DFT results

Q: What does PBEsol give for Cs2CrO4 (Pnma)?
A: The b is 6.218 Å and the c-axis lattice parameter is 11.121 Å.
Experiment gives Cs2CrO4 (Pnma) a = 8.363, b = 6.226, c = 11.135 Å (diffraction, on the paper's own axes).

Task: estimate the r2SCAN result for InO(OH) (Pmn21).
Answer: highest LO frequency of the IR-active modes 2818 cm^-1

Q: What does r2SCAN give for Ag3Sn (I4/mmm)?
A: The average Ag Bader charge is -0.08 e and the average Sn Bader charge is 0.24 e.

Task: estimate the r2SCAN result for ReAlSi (P4/nmm).
Answer: electron DOS effective mass 1.6 m₀, N_C (300 K) 5.3e+19 cm^-3, energy separation to the next conduction band 1.41 eV, valence-band hole effective mass 0.38 m₀, valence-band density-of-states effective mass 0.97 m₀ and hole effective density of states (Nv) at 300 K 2.4e+19 cm^-3

Task: estimate the r2SCAN result for Pd5Bi3 (Cmcm).
Answer: Pd 4d partial density of states at the Fermi level per eV per Pd atom 0.33, Bi 6s partial density of states at the Fermi level per eV per Bi atom 0.090 and Bi 6p partial density of states at the Fermi level per eV per Bi atom 0.58

Task: estimate the r2SCAN result for the interface between a-Al0.9Sn0.1O1.13N0.28 and GaN (remark: a learned potential made the glass).
Answer: dielectric layer mass density 3.34 g/cm^3 and relative permittivity of the insulating film at optical frequencies 3.22

Task: estimate the r2SCAN result for Mg4Al5 (P6_3/mmc).
Answer: volume-normalised absorption cross-section of a small spherical particle in water over 400–700 nm 7.6 μm²/μm³ and volume-normalised absorption cross-section of a small spherical particle in water over 700–1350 nm 2.3 μm²/μm³

Task: estimate the r2SCAN+U result for MgMnB2O5 (P-1) (at 600 K).
Answer: κ_L along a 3.2 W/(m K), b-axis lattice thermal conductivity 2.8 W/(m K) and lattice thermal conductivity along the c axis 2.6 W/(m K)

Task: estimate the HSE06 result for Al substituting for As in LaPtAs (P63/mmc) (1 in 12).
Answer: density of states within about 0.4 eV of the Fermi energy 0.233 states/eV per atom

Q: What does PBEsol give for Mn3Zn3C (Pbcm)?
A: The magnetization M is 0.00 μB/atom.

Task: estimate the HSE06 result for LaFeTh2N5 (I4/mcm).
Answer: theoretical smallest direct band-gap energy E_g,dir 0.46 eV

Q: What does r2SCAN give for Sr3Cu8Sn4 (P6_3mc)?
A: The formation energy from the elements is -0.28 eV per atom.

Q: What does PBEsol give for BaPb3Se4 (Cmmm)?
A: The min. optical phonon freq. at Γ (imag. as negative) is 14.98 cm^-1.

Task: estimate the r2SCAN result for BaMg2PtAl (P4/mmm).
Answer: η_Q(Ba) 0.00, Mg-site V_zz -4.54 ×10²¹ V/m² and η_Q(Mg) 0.14

Task: estimate the HISS result for V2CrMo2 (I4mm).
Answer: theoretical band gap 0.00 eV

Task: estimate the r2SCAN result for Sn2Si2Ge (R3m).
Answer: unit-cell edge length a 4.202 Å, c-axis lattice parameter 51.58 Å, ρ_calc 4.625 g/cm^3, average nearest-neighbor distance 2.506 Å, minimum first-shell coordination distance d_min of Ge 2.391 Å and longest Ge bond length in the first coordination shell 2.606 Å

Task: estimate the HSE06 + SOC result for mobile holes (h⁺) in Li2SiO3 (Cmc2_1).
Answer: peak thermoelectric power factor per relaxation time at 300 K 15 ×10¹⁰ W/(m K² s), peak thermoelectric power factor per relaxation time at 600 K 34 ×10¹⁰ W/(m K² s) and peak thermoelectric power factor per relaxation time at 900 K 39 ×10¹⁰ W/(m K² s)

Q: What does PBEsol give for NdNi2Al5 (Immm)?
A: The formation energy from the elements is -0.58 eV per atom.

Q: What does r2SCAN+U give for KNiTc2O8 (C2/m)?
A: The Drude plasma frequency is 0.56 eV, the rms electron group velocity at E_F is 0.97 ×10⁵ m/s, the product of resistivity and mean free path is 161 ×10⁻¹⁶ Ω m², the plasma frequency along the direction where it is lowest is 0.24 eV, the largest principal value of ω_p is 0.82 eV and the ρ × λ (best axis) is 83.1 ×10⁻¹⁶ Ω m².

Q: What does r2SCAN+rVV10 give for C5H6LiN3O3 (P2_1/c)?
A: The average on-site IFC (Li) is 68 N/m, the average on-site IFC (C) is 811 N/m, the average on-site IFC (O) is 461 N/m, the average on-site IFC (N) is 692 N/m and the average on-site IFC (H) is 250 N/m.

Task: estimate the PBEsol result for Pb2AsI (R-3m).
Answer: min. optical phonon freq. at Γ (imag. as negative) 52.09 cm^-1

Q: What does r2SCAN give for Mg2PN3 (Cmc21)?
A: The highest LO frequency of the IR-active modes is 1123 cm^-1.

Task: estimate the r2SCAN result for Ni2ZnSi (P4/mmm).
Answer: Ni 3d orbital occupancy per atom 9.0, E_F-referenced center of mass of the occupied Ni 3d partial DOS -2.55 eV, Zn 3d orbital occupancy per atom 10, E_F-referenced center of mass of the occupied Zn 3d partial DOS -7.63 eV, Si 3p orbital occupancy per atom 3.1 and E_F-referenced center of mass of the occupied Si 3p partial DOS -5.69 eV

Task: estimate the DD-RSH-CAM result for the hydrogen interstitial (H_i) in SrSiN2 (P2_1/c).
Answer: transition level ε(+/-) measured from the VBM 2.96 eV and transition level ε(+/-) measured down from the CBM 1.88 eV